* orthorhombic GaK4B3C4 in Imm2, #44: DFT-LDA (remark: doubtful: it includes the strain energy of another functional's geometry) ΔHf 0.4 eV per atom
* rhombohedral AgYSSe in R-3m, #166: N12 ΔHf -1.1 eV per atom
* tetragonal Sr4F9 in I4/mmm, #139: r2SCAN meta-GGA ΔHf -3.9 eV per atom
* orthorhombic CoBaF4 in Cmc21, #36: DFT-LDA ΔHf -2.9 eV per atom
* monoclinic ordered Ga0.25Al0.75As in P2/m, #10: SCAN+rVV10 ΔHf -0.2 eV per atom
* cubic TiH2: BLYP ΔHf -0.4 eV per atom [measured: formation enthalpy = -144.4 kJ/mol (powder, experimental value quoted from a compilation)]
* hexagonal Cr3Mg2O8 in P63mc, #186: HSE06 hybrid DFT ΔHf -2.2 eV per atom
* demicheleite-(Cl) (BiSCl) in Pnma: r2SCAN+D4 ΔHf -0.8 eV per atom [measured: formation enthalpy = -208 kJ/mol (at 298 K, from decomposition pressures)]
* Mg2FeO3 in P-1: r2SCAN+U ΔHf -2.5 eV per atom
* Cu12Sb4S13 in I-43m: OFR2 ΔHf -0.3 eV per atom [measured: formation enthalpy = -929.8 kJ/mol (powder, 298 K, EMF with a Cu+ solid electrolyte)]
* monoclinic RuMn4V in C2, #5: r2SCAN meta-GGA ΔHf 0.1 eV per atom
* SrCoIn in Pnma: DFT-LDA ΔHf 0.0 eV per atom
* monoclinic ordered W0.5Mo0.5S2 in Pc, #7, sheet, 1L: DFT-LDA (remark: doubtful: it includes the strain energy of another functional's geometry) ΔHf -1.0 eV per atom
* cubic PtMgLiSb in F-43m, #216: RPA@r2SCAN ΔHf -0.6 eV per atom
* NbO-type MoN: r2SCAN meta-GGA ΔHf -0.4 eV per atom [measured: MoN (phase not stated): formation enthalpy = -17 kcal/mol, or -0.369 eV/atom]
* orthorhombic CrFeMg14O16 in Pmmm, #47: r2SCAN+U ΔHf -2.8 eV per atom